We ran r²SCAN+rVV10 on monoclinic NaBeBO3 in C2/m, no. 12 and found that its ρ is 2.48 g/cm3 and its cohesive energy is 5.91 eV atom⁻¹.

We ran r2SCAN on CsClO2 in Cmcm and found that its ρ is 3.60 g/cm3, its energy relative to competing phases is 358 meV per atom and its cohesive energy is 2.70 eV atom⁻¹.

When trigonal Nb2CSe2 in P-3m1, no. 164 is calculated with r²SCAN+rVV10, the ρ is 6.80 g/cm3, the energy relative to competing phases is -49 meV per atom, the cohesive energy is 6.26 eV atom⁻¹ and the DOS at EF is 0.19 per eV per atom.

When tetragonal rhenium aluminum silicide ReAlSi in P4/nmm, no. 129 is calculated with r²SCAN+rVV10, the ρ is 9.94 g/cm3, the energy relative to competing phases is -130 meV per atom and the cohesive energy is 6.04 eV atom⁻¹.

We ran r2SCAN on hexagonal LiH (lithium hydride) in P63/mmc, no. 194 and found that its ρ is 0.81 g/cm3, its energy relative to competing phases is 53 meV per atom and its cohesive energy is 2.37 eV atom⁻¹. Experiment gives LiH (Fm-3m) a density of 0.78 g/cm³ (relative density) and a cohesive energy of 467.56 kJ/mol (298 K).

We ran r2SCAN on orthorhombic intermetallic Ca2Pt3 in Immm, no. 71 and found that its ρ is 10.61 g/cm3, its cohesive energy is 5.25 eV atom⁻¹ and its DOS at EF is 0.278 per eV per atom.

When Os7Si in P-6m2 is calculated with r2SCAN, the ρ is 20.34 g/cm3, the cohesive energy is 7.53 eV atom⁻¹ and the DOS at EF is 1.024 per eV per atom.

We ran r2SCAN on triclinic ruthenium molybdenum selenide RuMo2Se4 in P1, no. 1 and found that its ρ is 6.64 g/cm3, its energy relative to competing phases is 48 meV per atom and its cohesive energy is 4.58 eV atom⁻¹.

We ran r2SCAN on orthorhombic potassium copper fluoride KCu2F6 in Ima2, no. 46 and found that its ρ is 3.58 g/cm3, its cohesive energy is 3.64 eV atom⁻¹ and its DOS at EF is 0.124 per eV per atom.

We ran PBE on cubic Zr3BSb in Pm-3m, no. 221 and found that its ρ is 6.78 g/cm3, its energy relative to competing phases is 246 meV per atom, its cohesive energy is 5.96 eV atom⁻¹ and its DOS at EF is 0.71 per eV per atom.

We ran r²SCAN+rVV10 on chalcopyrite-type CuPN2 and found that its ρ is 5.36 g/cm3, its energy relative to competing phases is -14 meV per atom and its cohesive energy is 4.64 eV atom⁻¹.

When tetragonal NaBiF4 (sodium bismuth tetrafluoride) in I41/a, no. 88 is calculated with r2SCAN, the ρ is 5.99 g/cm3, the energy relative to competing phases is 14 meV per atom and the cohesive energy is 3.89 eV atom⁻¹.

We ran r2SCAN on orthorhombic rubidium nickel sulfide Rb2Ni3S4 in Fmmm, no. 69 and found that its ρ is 3.92 g/cm3 and its cohesive energy is 3.91 eV atom⁻¹.

We ran r²SCAN+rVV10 on orthorhombic Sb2O3 (antimony sesquioxide) in Cmc21, no. 36 and found that its ρ is 5.63 g/cm3 and its cohesive energy is 4.26 eV atom⁻¹. Experiment gives Sb2O3 (orthorhombic (valentinite), Pccn) a density of 5.67 g/cm³ (298 K). Experiment gives Sb2O3 (phase not stated) a cohesive energy of 4.0547 eV per atom (0 K).

We ran r2SCAN on rhombohedral AgNO3 (lunar caustic) in R-3c, no. 167 and found that its ρ is 4.340 g/cm3, its avg. NN distance rNN is 1.499 Å, its unit-cell parameter a is 5.155 Å and its mean distance d_avg of the 6 nearest atoms from the Ag site is 2.435 Å. As measured, it has a = 5.203, c = 17.045 Å (calcite type (NaNO3 structure), hexagonal cell, 437 K). As measured, AgNO3 (Pbca) has a density of 4.352 g/cm³ (given as specific gravity).

When tetragonal intermetallic Ir2Be in I4/mmm, no. 139 is calculated with PBE, the ρ is 17.91 g/cm3, the energy relative to competing phases is 72 meV per atom, the cohesive energy is 6.43 eV atom⁻¹ and the DOS at EF is 0.88 per eV per atom.

When perovskite-type YRh3B in Pm-3m, no. 221 is calculated with PBEsol, the ρ is 9.493 g/cm3, the avg. NN distance rNN is 2.247 Å, the unit-cell parameter a is 4.149 Å and the mean distance d_avg of the 12 nearest atoms from the Y site is 2.934 Å. Experiment gives it a = 4.168 Å (powder).

We ran r2SCAN on trigonal hafnium tungsten carbide Hf2WC3 in P-3m1, no. 164 and found that its ρ is 13.70 g/cm3, its energy relative to competing phases is 83 meV per atom, its cohesive energy is 7.96 eV atom⁻¹ and its DOS at EF is 0.22 per eV per atom.

We ran r2SCAN on rhombohedral titanium tin boride Ti3SnB4 in R-3m, no. 166 and found that its ρ is 5.65 g/cm3, its energy relative to competing phases is 50 meV per atom, its cohesive energy is 6.14 eV atom⁻¹ and its DOS at EF is 0.41 per eV per atom.

We ran r²SCAN+U on rhombohedral copper cobalt oxide Cu3Co3O8 in R-3m, no. 166 and found that its ρ is 5.95 g/cm3, its energy relative to competing phases is 18 meV per atom and its DOS at EF is 0.04 per eV per atom.

We ran r2SCAN on cubic intermetallic Li3Sn in Fm-3m, no. 225 and found that its ρ is 3.27 g/cm3, its energy relative to competing phases is 16 meV per atom, its cohesive energy is 2.41 eV atom⁻¹ and its DOS at EF is 0.32 per eV per atom.

When tetragonal intermetallic Li4La3Cu in P4/mmm, no. 123 is calculated with r2SCAN, the ρ is 4.32 g/cm3, the energy relative to competing phases is 118 meV per atom, the cohesive energy is 2.67 eV atom⁻¹ and the DOS at EF is 0.63 per eV per atom.

We ran r2SCAN on monoclinic MoAs2P6 in C2/m, no. 12 and found that its ρ is 4.18 g/cm3, its energy relative to competing phases is 61 meV per atom, its cohesive energy is 3.68 eV atom⁻¹ and its DOS at EF is 0.08 per eV per atom.

We ran r²SCAN+rVV10 on orthorhombic Fr2CeI4Br2 in Imm2, no. 44 and found that its ρ is 5.27 g/cm3 and its energy relative to competing phases is 6 meV per atom.

When rhombohedral Hf5Zr4B2C8 in R-3m, no. 166 is calculated with r2SCAN, the ρ is 9.74 g/cm3, the energy relative to competing phases is 18 meV per atom, the cohesive energy is 7.77 eV atom⁻¹ and the DOS at EF is 0.17 per eV per atom.

We ran r²SCAN+U on orthorhombic Cs2V2ClF5 in Amm2, no. 38 and found that its ρ is 4.01 g/cm3 and its energy relative to competing phases is 55 meV per atom.

When Y2Ni2In in P4/mbm is calculated with r2SCAN, the ρ is 6.85 g/cm3, the energy relative to competing phases is 34 meV per atom, the cohesive energy is 4.49 eV atom⁻¹ and the DOS at EF is 0.61 per eV per atom.

When hexagonal V3B4P in P-6m2, no. 187 is calculated with PBE, the ρ is 5.17 g/cm3, the energy relative to competing phases is -22 meV per atom, the cohesive energy is 6.37 eV atom⁻¹ and the DOS at EF is 0.45 per eV per atom.

When tetragonal sodium lutetium chromium oxide NaLuCr2O8 in I-4, no. 82 is calculated with r2SCAN, the ρ is 5.13 g/cm3, the energy relative to competing phases is -2 meV per atom and the cohesive energy is 5.26 eV atom⁻¹.

When CaBe2P2 in P-3m1 is calculated with r2SCAN, the ρ is 2.49 g/cm3, the energy relative to competing phases is -120 meV per atom and the cohesive energy is 4.15 eV atom⁻¹.

We ran r²SCAN+rVV10 on tetragonal Cu2MnSiSe4 in I-42m, no. 121 and found that its ρ is 5.11 g/cm3 and its cohesive energy is 3.92 eV atom⁻¹.

We ran r²SCAN+U on triclinic lithium vanadium oxide LiV4O5 in P-1, no. 2 and found that its ρ is 5.09 g/cm3, its energy relative to competing phases is -1 meV per atom and its DOS at EF is 0.17 per eV per atom.